Cl1 H2 K3 [P-3m1] by hybrid DFT (HSE06) -> calculated least direct gap 4.95 eV, calculated band gap with spin-orbit coupling 4.85 eV
Br8 Ga2 Mg1 [C2/m] by hybrid DFT (HSE06) -> calculated least direct gap 4.26 eV, calculated band gap with spin-orbit coupling 4.10 eV, calculated least direct gap with spin-orbit coupling 4.10 eV
Mg1 O6 Te1 Zn2 [C2/c] by hybrid DFT (HSE06) -> calculated least direct gap 3.91 eV, calculated band gap with spin-orbit coupling 3.85 eV, calculated least direct gap with spin-orbit coupling 3.91 eV
As4 Ga2 Hg1 In2 S1 [R3m] by hybrid DFT (HSE06) -> calculated least direct gap 0.42 eV
Al1 Cu2 O7 Sr2 Y1 [Ima2] by hybrid DFT (HSE06) -> calculated least direct gap 3.47 eV
Br8 In1 Ti2 [C2/m] by hybrid DFT (HSE06) -> calculated least direct gap 1.07 eV
MgTiV(PO4)3 [Cc] by r²SCAN+U -> calculated least direct gap 1.35 eV
Be1 Li1 P1 [F-43m] by hybrid DFT (HSE06) -> calculated least direct gap 3.56 eV, density 2.04 g/cm³, energy above competing phases 86 meV/atom [measured: Be1 Li1 P1 (anti-PbFCl type, P4/nmm): density = 1.98 g/cm³]
Ge1 Li1 S1 [P-3m1] by hybrid DFT (HSE06) -> calculated least direct gap 0.41 eV, calculated band gap with spin-orbit coupling 0.33 eV, calculated least direct gap with spin-orbit coupling 0.33 eV
Cr2 Fe3 O24 P6 Te1 [R3] by r²SCAN+U -> calculated least direct gap 1.93 eV, calculated band gap with spin-orbit coupling 0.77 eV
C8H10F3N3O4 [P1] by hybrid DFT (HSE06) -> calculated least direct gap 5.71 eV, calculated band gap with spin-orbit coupling 5.70 eV
As1 Au1 Cu2 S4 [I-42m] by hybrid DFT (HSE06) -> calculated least direct gap 0.75 eV
Br2 S2 Y1 [P-1] by hybrid DFT (HSE06) -> calculated least direct gap 2.45 eV, calculated band gap with spin-orbit coupling 2.39 eV
zinc blende GaP [F-43m], on the r2SCAN structure by an optimally tuned hybrid with spin-orbit coupling -> calculated least direct gap 2.79 eV [measured: smallest direct gap = 2.78 eV (E0 end point of the alloy series)]
Ga1 N3 Sr3 [P6_3/m] by hybrid DFT (HSE06) -> calculated least direct gap 1.53 eV, calculated band gap with spin-orbit coupling 1.42 eV
Ba2 Ge1 K4 P4 [Cc] by hybrid DFT (HSE06) -> calculated least direct gap 1.25 eV, calculated band gap with spin-orbit coupling 1.25 eV
Na1 Nb3 O8 [Pmmn] by hybrid DFT (HSE06) -> calculated least direct gap 4.31 eV, calculated band gap with spin-orbit coupling 4.14 eV
Bi2 Cu1 O6 Ti1 [P2_1/c] by r²SCAN+U -> calculated least direct gap 1.66 eV, calculated band gap with spin-orbit coupling 1.59 eV
CsLaS2 [R-3m] by GW (G₀W₀@r²SCAN) -> calculated least direct gap 4.13 eV, quasiparticle weight at valence top 0.77, quasiparticle weight at conduction bottom 0.82, calculated band gap with spin-orbit coupling 3.83 eV, calculated least direct gap with spin-orbit coupling 4.07 eV
RbLiTiSe3 [C2/c] by r²SCAN+rVV10 -> calculated least direct gap 0.96 eV
Cr1 Ga1 Mn1 Ta1 [F-43m] by hybrid DFT (HSE06) -> calculated least direct gap 0.70 eV
Cd1 K2 Sb2 Sr1 [Pmc2_1] by hybrid DFT (HSE06) -> calculated least direct gap 0.90 eV, calculated band gap with spin-orbit coupling 0.72 eV, calculated least direct gap with spin-orbit coupling 0.72 eV
KGe2N3 [Cmc21] by hybrid DFT (HSE06) -> calculated least direct gap 3.25 eV, calculated band gap with spin-orbit coupling 3.25 eV
O10 Sn3 Ti2 [Cmm2] by hybrid DFT (HSE06) -> calculated least direct gap 3.59 eV, calculated band gap with spin-orbit coupling 3.60 eV, calculated least direct gap with spin-orbit coupling 3.60 eV